Calculated properties

Task: estimate the r2SCAN+U result for Ni2InSnO6 (space group R3).
Answer: average Bader charge of Ni 1.39 e, average Bader charge of In 1.98 e, average Bader charge of Sn 2.53 e and average Bader charge of O -1.22 e

Task: estimate the r2SCAN+rVV10 result for Rb3La2SmTe6 (space group C2/m).
Answer: Sm–Te nearest-neighbor distance 3.16 Å, La–Te nearest-neighbor distance 3.24 Å and Rb–Te nearest-neighbor distance 3.62 Å

Task: estimate the DFT-r2SCAN result for Nb2As (space group Pnma).
Answer: plasma energy ħω_p 3.80 eV, √⟨v_F²⟩ 4.28 ×10⁵ m/s, resistivity–mean free path product (ρλ) 16.2 ×10⁻¹⁶ Ω m², smallest intraband plasma frequency 3.43 eV, highest plasma frequency ωp in any direction 4.34 eV and best-axis ρλ 13.5 ×10⁻¹⁶ Ω m²

Q: What does DFT-r2SCAN give for the (102) tetragonal PrB₂C₂ surface (space group P4/mbm)?
A: The γ_surf is 1.8 J m-2.

Q: What does DFT-r2SCAN give for tetragonal AgPd₃Mg₂ (space group P4/mmm)?
A: The incompressibility is 115 GPa.

Q: What does DFT-r2SCAN give for cubic Ni₆La₁₂Si (space group Im3̄)?
A: The ΔSC is 1.2 meV, the superconducting gap spread is 27 %, the superconducting London penetration depth is 160 nm, the SC coherence length (ξ) is 14 nm, the γ (with electron-phonon mass enhancement) is 110 mJ/(K² mol of formula units) and the Fermi-level density of states g(EF) summed over spin is 0.99 per eV per atom.

Task: estimate the DFT-HSE06 result for Gd3FeAlS7 (space group P63).
Answer: ε∞ 6.42, n 2.53, birefringence magnitude 0.018, sub-bandgap reflectance 0.189 and electronic dipole polarizability 38.6 Å³ per formula unit

Q: What does DFT-HSE06 give for α-Ga4GeO8 (space group C2/m)?
A: The lattice contribution to the a-axis thermal conductivity at 300 K (HSE06 + BTE) is 9.29 W/(m K), the BTE-calculated LTC along the b axis at 300 K using HSE06 is 22.15 W/(m K), the lattice thermal conductivity along the c axis at 300 K (BTE, HSE06) is 12.63 W/(m K), the phonon mean free path at 50% cumulative lattice thermal conductivity at 300 K (BTE, HSE06) is 56.5 nm, the isotropic average of κl at 300 K in the absence of isotopic disorder (HSE06 Boltzmann transport calculation) is 15.09 W/(m K) and the four-phonon scattering rate normalized to the total rate for heat-carrying phonons at 300 K (BTE at the HSE06 level) is 4.5 %.

When Ti2Gd2O7 (Fd-3m) is measured, the refractive index is 2.34 (film, approximate).
Q: What does HSE06+BSE give for monoclinic Ti₂Gd₂O₇ (space group C2/m) (remark: doubtful)?
A: The exciton binding energy (lowest direct state) is 1.208 eV, the optical gap (lowest bright exciton) is 4.497 eV and the refractive index n at 589 nm with electron-hole interaction is 2.029.

Q: What does DFT-r2SCAN give for dilute Zr on the Ta site (Zr_Ta) in rocksalt TaC?
A: The solution energy at the solubility limit is 0.05 eV and the solute-induced volume change is 3.2 Å³ per solute atom.

When InCuS2 (I-42d) at ambient pressure is measured, the highest zone-centre phonon is 328 cm⁻¹ (infrared spectroscopy).
Task: estimate the DFT-r2SCAN result for chalcopyrite InCuS₂ (P = 1.5 GPa) (remark: without LO-TO splitting).
Answer: maximum zone-center phonon frequency (no LO-TO splitting) 329 cm⁻¹

Q: What does DFT-r2SCAN give for rhombohedral CuCo₃NbTa (space group R3m) ((0001)-plane biaxial strain: +3%, cell clamped out of plane)?
A: The avg. NN distance rNN is 2.500 Å, the minimum first-shell distance around Nb is 2.706 Å and the longest Nb bond length in the first coordination shell is 2.980 Å.

Task: estimate the DFT-PBEsol result for rhombohedral AlYLu₂O₆ (space group R3̄).
Answer: computed band gap Eg 3.9 eV

Q: What does DFT-r2SCAN give for La3MnFeS7 (space group P63)?
A: The mean local plus induced spin moment per Mn atom is 4.89 μ_B and the mean local plus induced spin moment per Fe atom is 4.9 μ_B.

Task: estimate the PET-MAD-S 1.6 (machine-learned potential) result for rhombohedral Sn₃GeTe₄ (space group R3m).
Answer: highest Gamma-point phonon wavenumber of the calculated cell 133.4 cm⁻¹ and ΔE_mix vs. R3m GeTe and R3m SnTe 11.39 meV/atom

Task: estimate the r2SCAN+D3(BJ) result for HfS3 (space group P21/m) (-1.5% uniaxial strain along [100]).
Answer: harmonic mean of the directional hole effective masses 0.695 mₑ, strain energy per atom 1.824 meV/atom and tension-positive uniaxial stress -1.881 GPa